Q: What does r²SCAN give for Fe₂BaNaO₆ in No. 225?
A: The density is 5.42 g/cm³, the energy above competing phases is 136 meV/atom, the cohesive energy is 4.69 eV/atom and the states at Fermi level is 0.31 per eV per atom.

Q: What does r²SCAN give for Ti2RuAl5 in P4/mmm (on the lattice of W2RuAl5)?
A: The mean distance to the nearest neighbour is 2.685 Å and the mean distance from the Ti site to its 12 nearest neighbours is 2.758 Å.

Task: estimate the r²SCAN result for Pd₃Mg₂Gd₄ in No. 65.
Answer: largest atomic moment 7.13 μB, magnetisation 0.00 T, size of the spin polarisation at Fermi level 7 % and lead of parallel spins over the best other order -14 meV per magnetic atom

Q: What does an independent-particle absorption spectrum (r²SCAN+rVV10, shifted to HSE06's gap) give for BaP₂ in No. 14?
A: The birefringence at 589 nm is 0.476, the refractive index at 589 nm is 3.65 and the calculated height of the onset of absorption above the band gap is 0.38 eV.

Experimentally, CuAlS2 (chalcopyrite, I-42d) has a density of 3.47 g/cm³.
Q: What does r²SCAN give for CuAlS2 in R3m?
A: The density is 3.87 g/cm³ and the cohesive energy is 4.20 eV/atom.

Q: What does r²SCAN give for ZnP₂N₄ in No. 122?
A: The density is 4.49 g/cm³ and the cohesive energy is 4.33 eV/atom.

Task: estimate the HSE06 result for behierite (tantalum borate).
Answer: calculated band gap 5.3 eV

Task: estimate the PBE result for the Sn₄Ni₃ (001) surface in No. 12 (15.3 Å thick film).
Answer: surface energy 0.9 J/m2

Task: estimate the r²SCAN, of the electrons alone, at long wavelengths result for LuRbF₄ in No. 63.
Answer: refractive index 1.403 and birefringence 0.008

Q: What does HSE06 give for KAlH₄ (potassium aluminum hydride) in No. 216?
A: The magnetic moment is 0.0 μB/atom.

Experimentally, K2MoO4 (C2/m) has a formation enthalpy of -1498.7 kJ/mol (298 K).
Q: What does PBEsol give for K₂MoO₄ (dipotassium molybdate) in No. 227?
A: The formation energy is -2.1 eV/atom.

As measured, WB (I41/amd) has a volume of 10.27 Å³/atom (diffraction).
Task: estimate the LDA result for WB (tungsten monoboride) in No. 187.
Answer: volume 11 Å³/atom

Q: What does r²SCAN give for CuLi₂F₄ in No. 64?
A: The magnetic moment is 0.0 μB/atom.

Q: What does r²SCAN, for the best-conducting or the mean polarisation give for Ir₄GeP in No. 123?
A: The energy of the lowest plasmon for the best-conducting or the mean polarisation is 22.44 eV.

Task: estimate the SevenNet-l3i5 (machine-learned potential) result for the NiPtRu₂ (010) surface in No. 12 (8.1 Å thick film).
Answer: surface energy 2.1 J/m2

When Ta2Se3 (P21/m) is measured, the density is 10.04 g/cm³ (Mo2S3 type, X-ray density, X-ray diffraction).
Task: estimate the r²SCAN result for Ta₂Se₃ in No. 11.
Answer: density 9.78 g/cm³, energy above competing phases 19 meV/atom, cohesive energy 5.55 eV/atom and states at Fermi level 0.38 per eV per atom